Measured properties

- LaNi9Si4 (tetragonal ordered variant of NaZn13 type, I4/mcm, 56 atoms per cell, x-ray diffraction): conventional cell volume (experimental) 707.8 Å³
- In2W3O12 (Pbcn, 68 atoms per cell, diffraction): conventional cell volume (experimental) 1250 Å³